formula & symmetry & system & theory & result & experiment \\
\hline
TiCoNiAl & F-43m & - & r2SCAN meta-GGA & bulk modulus 175 GPa & - \\
Bi$_{2}$Ag$_{3}$Na$_{3}$ & R$\bar{3}$m, #166 & - & HSE06 hybrid DFT & density 6.171 g/cm³; mean distance to the nearest neighbour 3.053 Å; lattice constant a 5.806 Å; lattice constant c 22.41 Å; mean distance from the Bi site to its 3 nearest neighbours 2.832 Å & - \\
InBr$_{3}$ & R$\bar{3}$, #148 & vacancy on the In sublattice, under the most favorable growth conditions for the defect & r²SCAN+rVV10 with HSE06 band edges & formation energy with Fermi level in mid gap 4.76 eV & - \\
La3Cu3Au2 & Cmcm & - & r2SCAN meta-GGA & permittivity at 633 nm (ε1) -8.2; permittivity at 633 nm (ε2) 10 & - \\
AgZr$_{4}$C$_{3}$ & P6$_{3}$/mmc, #194 & - & r2SCAN meta-GGA & nearest neighbours (Zr–C) 2.25 Å; nearest neighbours (Zr–Ag) 3.05 Å & - \\
Sc2CuIn & Fm-3m & - & r2SCAN meta-GGA & volume 19.9 Å³ per atom & - \\
MgH$_{2}$ (100) (P4$_{2}$/mnm) with a HfO$_{2}$ (111) (Fm$\bar{3}$m) overlayer & - & - & r²SCAN+rVV10 & work of separation 1.14 J/m²; shortest distance across 1.94 Å; interface dipole -0.36 eV & - \\
GaCoPt & C2/m, #12 & - & PBEsol+DMFT & largest lasting moment of a d shell in the paramagnet 1.119 μB; largest instantaneous moment of a d shell 1.670 μB; mass enhancement of the quasiparticles 2.696 & - \\
HfPtBa$_{2}$O$_{6}$ & Fm$\bar{3}$m, #225 & electrons as charge carriers & r²SCAN + SOC & highest power factor over relaxation time (300 K) 38 ×10¹⁰ W/(m K² s); highest power factor over relaxation time (600 K) 84 ×10¹⁰ W/(m K² s); highest power factor over relaxation time (900 K) 120 ×10¹⁰ W/(m K² s) & - \\
SnMg$_{2}$GeN$_{4}$ & Pmn2$_{1}$, #31 & - & r2SCAN meta-GGA & elastic constant (C11) 292 GPa; elastic constant (C12) 94.3 GPa; elastic constant (C13) 77.6 GPa; elastic constant (C22) 260 GPa; elastic constant (C23) 90.2 GPa; elastic constant (C33) 260 GPa & - \\
InRh$_{2}$Y$_{4}$Ge$_{4}$ & C2/m, #12 & - & r2SCAN meta-GGA & field gradient Vzz (Rh) 4.29 ×10²¹ V/m²; field gradient's asymmetry (Rh) 0.41; field gradient Vzz (In) -6.75 ×10²¹ V/m²; field gradient's asymmetry (In) 0.48; quadrupole coupling size (In) 126 MHz; highest NQR line (In) 20.6 MHz & - \\
MgRhSn4 & I4/mcm & - & r2SCAN meta-GGA & absorption of a small sphere in water (400 to 700 nm) 11 μm²/μm³; absorption of a small sphere in water (700 to 1350 nm) 3.2 μm²/μm³ & - \\
AgCl (100) (Fm$\bar{3}$m) with a BP (100) (F$\bar{4}$3m) overlayer, coincidence cell 2 & - & - & r²SCAN+rVV10 & shortest distance across 1.75 Å & - \\
double perovskite ReInSr$_{2}$O$_{6}$ & - & - & r2SCAN meta-GGA & site moments (Re) 0.91 μB & - \\
Hf$_{4}$CaS$_{8}$ & R$\bar{3}$m, #166 & - & r2SCAN meta-GGA & unscreened plasma energy of free electrons 3.13 eV; least unscreened plasma energy over polarisations 1.34 eV; lowest plasmon 1.51 eV; width of clear window above plasmon 1.10 eV; sunlight absorbed by an opaque piece 66 %; daylight through a 10 nm film 89 % & - \\
PbSr$_{2}$O$_{4}$ & I4/mmm, #139 & - & GLLB-SC & theoretical smallest direct gap 3.389 eV & PbSr2O4 (orthorhombic Pbam): band gap = 1.75 eV (powder, 300 K, UV-Vis diffuse reflectance) \\